Simulation summary

r²SCAN run on Mn2B2H (space group I41/amd) finished: G-modulus = 146 GPa, Young modulus = 354 GPa
r²SCAN run on orthorhombic AsFe2NbPZr (space group #31) finished: enthalpy of formation = -0.68 eV per atom
r²SCAN run on monoclinic Ir2La4Pd (space group #12) finished: N(EF) including spin-orbit coupling = 0.82 per eV per atom
r2SCAN+rVV10 run on monoclinic Cd3SSe2 (space group #9) finished: electron effective mass in a direction tilted 8 degrees from the c axis = 0.12 m0, electron effective mass at 8° from the normal to the bc plane = 0.12 m0, electron effective mass along b = 0.12 m0
HSE12s run on W3RuIr2 (space group P4/mmm), (101) surface, 5.4 Å film (remark: doubtful: it includes the strain energy of another functional's geometry) finished: surface energy = 3.34 J/m²
r²SCAN run on Sc4InN5 (space group P4/nmm) finished: magnetic moment = 0.00 μ_B/atom
vdW-DF-C09 run on hexagonal BaBi (space group #194) finished: frequency of the lowest Γ-point optical mode (negative values denote imaginary frequencies) = -38.18 cm^-1
HSE run on monoclinic F7LaSn (space group #14) finished: ε∞ = 2.11, real part of the refractive index = 1.45, birefringence Δn = 0.006, sub-gap reflectivity R = 0.034, αel = 9.53 Å³ per formula unit
rSCAN run on α-Mg3Sb2 finished: cell volume per atom = 26.2 Å^3/atom [experiment: volume 26.18 Å³/atom (diffraction)]
HSE run on half-Heusler RhSbZr, point defect Ge_Sb finished: transition level ε(0/1-) measured from the VBM = 0.03 eV, transition level ε(0/1-) measured down from the CBM = 1.51 eV
r²SCAN run on tetragonal Rh3ScY2 (space group #123) finished: C_abs/V of a small sphere in water (400–700 nm) = 23 μm²/μm³, C_abs/V of a small sphere in water (700–1350 nm) = 6.1 μm²/μm³
r²SCAN run on hexagonal IrNW2 (10-10) surface (space group #187) finished: surface energy = 3.06 J/m²
r²SCAN run on tetragonal NTaZr (space group #129) finished: free-carrier plasma energy without interband screening = 5.26 eV, minimum principal-axis bare plasma energy ħω_p,min = 4.57 eV, −ε′/ε″ (633 nm) = 0.31, αs (opaque sample) = 41 %, fraction of daylight transmitted by a 10-nm-thick film = 31 %, mean ε2 over 800–2500 nm (interband only, no Drude term) = 27
r2SCAN+rVV10 run on rhombohedral C12H18 (space group #148) finished: mean C Bader volume = 9.6 Å^3, mean H Bader volume = 6.3 Å^3
r2SCAN+U run on trigonal Cl6MgNaV (space group #163) finished: electric field gradient Vzz at Na = -0.23 ×10²¹ V/m², quadrupole asymmetry parameter for sodium = 0.00, abs(CQ) for Na = 0.569 MHz, highest-frequency Na NQR line = 0.284 MHz, electric field gradient Vzz at Mg = 0.20 ×10²¹ V/m², quadrupole asymmetry parameter for magnesium = 0.00
HSE run on rutile O2Sn, H_i–V_O complex (remark: the atom fills the vacancy) finished: binding energy Eb (V_O (q = 0) + H_i (q = +1) → (V_O-H_i) (q = +1), positive = bound) = 0.59 eV